DFT results

Cu2O7Sr4 (P21/c) was studied in BSE on r2SCAN, where its oxygen K-edge XANES linear dichroic signal equals 3.86 Mb and its energy of the first O K-edge peak below the conduction band minimum (BSE) equals 1.6 eV. Within PBEsol, MgPtSi (Pnma) is found to have a mean atomic volume of 15.9 A^3/atom. Ag2CrO4 (I-42m) was studied in r²SCAN, where its distance to the convex hull equals 52 meV per atom, its cohesive energy equals 4.06 eV per atom and its density equals 4.59 g/cm3. In the lab, Ag2CrO4 (Pnma) shows a density of 5.6 g/cm³. Within r2SCAN+rVV10, Pm-3m ScPd3(110) on Fd-3m ZnAl2O4(110) is found to have a shortest nearest-neighbour distance across the interface of 1.99 Å and an interface dipole of -0.863 eV. Within r2SCAN+U, FeMg2Na3O6 (C2/m) is found to have a magnetisation μ0M of 0.28 T. Within HSE06, Sn_{Ge} in B20 GeRu (P213) (substituted fraction x = 1/16) is found to have a calculated widest gap in the density of states around EF of 0.531 eV and a calculated E_LUMO − E_HOMO of 0.531 eV. Measurements on undoped GeRu (B20 cubic, P213) find a band gap of 0.15 eV (ceramic, electrical resistivity). Within r²SCAN, Ba2Mg3Sr2 (R-3m) is found to have an Im ε_inter at ħω = 3 eV of 5.7 and an Im ε_inter at ħω = 5 eV of 1.6. Na2PrDyO4 (I-4m2) was studied in r2SCAN shifted to the HSE06 gap, where its refractive index in the long-wavelength limit equals 1.85, its electronic part of the relative permittivity (εel) equals 3.43, its optical constant n at 589 nm equals 1.88, its birefringence Δn at long wavelengths equals 0.028, its birefringence value (Δn) at λ = 589 nm equals 0.030 and its Vd equals 37. CuCo2(AsO4)2 (P-1) (at 300 K) was studied in r2SCAN+U, where its upper cut-off frequency enclosing 50% of the integrated spectral thermal conductivity κ(ω) for 100 nm grains equals 76 cm^-1 and its upper cut-off frequency enclosing 90% of the integrated spectral thermal conductivity κ(ω) for 100 nm grains equals 186 cm^-1. V_{Sn}⁰ (site 2 of 3) in ordered Sn0.1875Ge0.6875Si0.125 (P3m1) (48 atoms per supercell, pure elements as reference) was studied in MS-PBEl (remark: doubtful: it includes the strain energy of another functional's geometry), where its formation energy equals 1.69 eV. Within PET-OMat-S (machine-learned potential), AuLuPd3 (Cm) is found to have a bulk modulus B of 131 GPa. Within r²SCAN, L21 Co2GaSc is found to have an average Bader volume of Sc of 9.6 Å³, an average Bader volume of Co of 14.6 Å³ and an average Bader volume of Ga of 14.4 Å³. P4Th3 (I-43d) (at a temperature of 300 K) was studied in r²SCAN, where its phonon thermal conductivity (κph) equals 4.5 W/(m·K), its lattice contribution to thermal conductivity in the isotopically pure limit equals 4.5 W/(m·K), its lattice contribution to the thermal conductivity with 100 nm grains equals 3.0 W/(m·K), its lattice thermal diffusivity αL equals 2.7 mm²/s, its volumetric specific heat at constant volume equals 1.65 MJ/(m³ K) and its specific-heat-weighted anharmonic phonon linewidth in percent of frequency equals 1.1. Cl5CuTlV (C2/c) was studied in r2SCAN+U+rVV10, where its ⟨μ_spin(V)⟩ including induced moments equals 2 μB. Al2W3O12 (Pbcn) was studied in SCAN, where its calculated minimum direct band gap equals 5.14 eV. γ-Sr2GeSe4 (010) on a monoclinic As2Te3 (001) substrate was studied in r2SCAN+rVV10, where its W_sep equals 0.408 J/m2, its shortest nearest-neighbour distance across the interface equals 2.69 Å and its interface dipole equals -0.818 eV. Within HSE12, B4PAsSb2 (I-42m) (+1.5% biaxial strain in the (001) plane) is found to have a calculated minimum direct band gap of 1.527 eV. Within PBEsol, Mo3Sb (Pm-3n) is found to have a Voigt-Reuss-Hill Poisson ratio ν_VRH of 0.310, a polycrystalline longitudinal sound velocity of 6.012 km/s, a transverse elastic wave velocity in the polycrystal of 3.153 km/s and a Debye temperature from elastic constants of 415.0 K. Within r2SCAN+rVV10, tetragonal Sr3Ti2O7 (001) on a chalcopyrite CuInTe2 (001) substrate is found to have a W_sep of 0.36 J/m2, a shortest nearest-neighbour distance across the interface of 2.43 Å and an interface dipole of -2.09 eV. S_{W} in 2H-S2W was studied in DD-RSH-CAM, where its zero-phonon transition energy for hole capture by the q = -1 defect equals 0.95 eV, its reorganization energy for hole capture by the q = -1 defect equals 0.04 eV, its luminescence band maximum for radiative capture of a hole by the defect with charge -1 equals 0.91 eV and its full width at half maximum of the emission band at 300 K for hole capture at charge -1 equals 0.10 eV. Within r²SCAN, Pd_{Sn}⁰ (site 2 of 2) in AuPd15Sn4 (P4/mmm) (40-atom simulation cell) is found to have a density of states N(E) averaged over approximately EF ± 0.4 eV of 0.740 states/eV per atom. a-Al31.8B4.1Li2.9Si2O59.3 was studied in r²SCAN (remark: a learned potential made the glass), where its static relative permittivity εr equals 7.904. Within r2SCAN+DMFT at 600 K with a fixed double counting, Co3Ni (P63/mmc) (double counting: fixed, bands: r2scan, kelvin: 600) is found to have a minimum of the magnetic-ion character at the VBM and at the CBM (DMFT, 0 if gapless or if the gap is set by a wide band) of 0.00 %. Na4Cu(P3O9)2·4H2O (P-1) was studied in r2SCAN+U, where its mean net atomic charge of Na from Bader analysis equals 0.91 e, its mean net atomic charge of Cu from Bader analysis equals 1.38 e, its mean net atomic charge of H from Bader analysis equals 0.63 e, its mean net atomic charge of P from Bader analysis equals 3.85 e and its mean net atomic charge of O from Bader analysis equals -1.51 e.